First-principles data

Within optPBE-vdW, ZrTiPd (P4/nmm) is found to have an elastic constant C33 of 152.9 GPa, an elastic constant C44 of 67.13 GPa, a Poisson's ratio (Hill average) of 0.339, a longitudinal speed of sound in a polycrystal of 5.080 km/s, a transverse speed of sound in a polycrystal of 2.509 km/s and an elastic Debye temperature of 318.3 K. Within r2SCAN meta-GGA, RaReO4 (#88) is found to have a sizes of spin moments (with spin-orbit coupling, Re) of 0.30 μB. Experiment gives NiO (Fm-3m) a band gap of 4.3 eV (rocksalt (cubic)). Within r2SCAN+DMFT at 600 K, paramagnetic, cubic NiO is found to have a largest instantaneous local moment along one axis by DMFT of 1.91 μB, a paramagnet's largest lasting local moment along one axis by DMFT of 1.88 μB and a gap of the paramagnet by DMFT of 5.0 eV. Within r2SCAN+U+rVV10, Cu2Br3Cl (C2/m) is found to have an energy above hull of 8 meV/atom and a density of 4.66 g/cm³. LaTiSbO6 (#10) was studied in G0W0 with the Bethe-Salpeter equation (from r2SCAN), where its computed optical gap by G0W0 and the Bethe-Salpeter equation equals 4.14 eV, its energy of the lowest direct exciton by G0W0 and the Bethe-Salpeter equation equals 4.18 eV and its computed binding energy of the exciton that the optical gap counts equals 0.31 eV. Li on Be's site next to a vacancy of Be in wurtzite BeO (P63mc) was studied in HSE06 hybrid DFT (remark: Li_Be–v_Be(+2) can rearrange into a lower defect; the host may rearrange around Li_Be–v_Be(+2); Li_Be–v_Be(+1) can rearrange into a lower defect; Li_Be–v_Be can rearrange into a lower defect), where its transition level above valence band (+2/+1) equals 0.07 eV and its transition level below conduction band (+2/+1) equals 9.51 eV. Within r2SCAN meta-GGA, a neutral P vacancy in Nb2CP (P63/mmc) (P-rich) is found to have a formation energy of 2.50 eV. La2Ni2Al (#71) was studied in r2SCAN meta-GGA, where its permittivity at 633 nm (ε1) equals -3.2 and its permittivity at 633 nm (ε2) equals 23.